Computed values

## NaAgHfTe₃ (space group P2₁/m)
r²SCAN+rVV10 results
sodium electric field gradient (Vzz): 0.34 ×10²¹ V/m²
EFG asymmetry (Na): 0.27
magnitude of CQ(Na): 0.866 MHz
frequency of the uppermost Na NQR line: 0.438 MHz
silver electric field gradient (Vzz): 1.54 ×10²¹ V/m²
EFG asymmetry (Ag): 0.48

## tetradymite-type Sb₂Te₂Se (space group R-3m)
AM05 results
calculated band gap Eg: 0.00 eV
measured: band gap 0.34 eV (296 K, optical transmission)

## Ca₃Cd₃PdO₈ (space group R-3m)
r2SCAN meta-GGA results
electron effective mass: 0.98 mₑ

## SrCa₂PbSe₄ (space group P2/m)
r²SCAN+rVV10 results
electron effective mass: 0.41 mₑ

## ordered Zr₂.₅Ti₁.₅CoAg₃ (space group I4mm)
r2SCAN meta-GGA results
V/N: 18.0 Å³/atom

## YPd₂Sn₂ (space group I4/mmm)
r2SCAN meta-GGA results
interband part of Im ε(ω) at a photon energy of 0.5 eV: 39
interband part of Im ε(ω) at a photon energy of 0.75 eV: 30
interband part of Im ε(ω) at a photon energy of 1 eV: 19
interband part of Im ε(ω) at a photon energy of 1.25 eV: 14
interband part of Im ε(ω) at a photon energy of 1.5 eV: 12
interband part of Im ε(ω) at a photon energy of 2 eV: 8.2

## TiO₂(101) (rutile structure)–Ir(001) interface
r²SCAN+rVV10 with HSE06 band edges results
Schottky barrier Φn: 1.20 eV

## O-terminated PtCoO₂(0001) (delafossite structure)–Cr(110) interface
r²SCAN+rVV10 results
interlayer distance at the interface: 1.73 Å

## InGeSe (space group R-3m)
r²SCAN+rVV10 results
exfoliation energy per unit area: 15.7 meV/Å²
exfoliation energy E_exf: 37 meV atom⁻¹
monolayer ionization energy: 5.73 eV
monolayer electron affinity χ: 4.53 eV
vertical distance between the top and bottom atoms of a layer: 8.58 Å

## LiPd₆In₈ (space group R-3)
r2SCAN meta-GGA results
modulus of rigidity (G): 41 GPa
elastic modulus (E): 107 GPa

## HgTe (space group F-43m)
BLYP results
shear modulus (isotropic average): 11.7 GPa
E (polycrystalline average): 30.6 GPa
Poisson's ratio of a randomly oriented polycrystal: 0.306
elastic stiffness constant C11: 35.3 GPa
elastic stiffness constant C12: 21.8 GPa
elastic stiffness constant C13: 21.8 GPa
measured: shear modulus 14.6 GPa (290 K, Hill average from single-crystal stiffnesses), Young's modulus 39.4 GPa (290 K, Hill average from single-crystal stiffnesses), Poisson's ratio 0.344 (isotropic average of measured elastic constants), C11 54.8 GPa (zincblende, 290 K), C12 36.76 GPa (single crystal, 290 K, ultrasonic)

## CaTiVCoCu (space group P-3m1)
r2SCAN meta-GGA results
remark: the magnetic order is undecided
largest atom-resolved magnetic moment: 1.42 μB
volume magnetization μ0M: 0.00 T
magnitude of the spin polarisation of the Fermi-level density of states: 0.00 %

## Zr₂IrGa₃ (space group Cm)
r2SCAN meta-GGA results
enthalpy of formation: -0.73 eV per atom

## Ag2HfCl6 (space group P-31m)
rVV10 results
Voigt–Reuss–Hill shear modulus: 5.50 GPa
Hill-averaged Young's modulus: 15.11 GPa
elastic stiffness constant C11: 39.06 GPa
elastic stiffness constant C12: 23.47 GPa
elastic stiffness constant C13: 9.29 GPa
elastic stiffness constant C33: 26.73 GPa

## ordered In₀.₅Al₀.₅BN₂ (space group Pm)
PBEsol on HSE06 bands+SOC results
one-third of the trace of the electron mobility tensor at 300 K: 137.7 cm²/Vs

## Sc₄RhGa₁₂ (space group Im-3m)
r2SCAN meta-GGA results
ωp: 4.0 eV
rms Fermi velocity √⟨v_F²⟩: 0.65 ×10⁶ m/s
ω_log: 16 meV
ħω̄_2: 19 meV
Eliashberg function moment 2∫ω α²F(ω) dω: 120 meV²
phonon energy ħω where cumulative λ(ω) reaches λ/2: 17 meV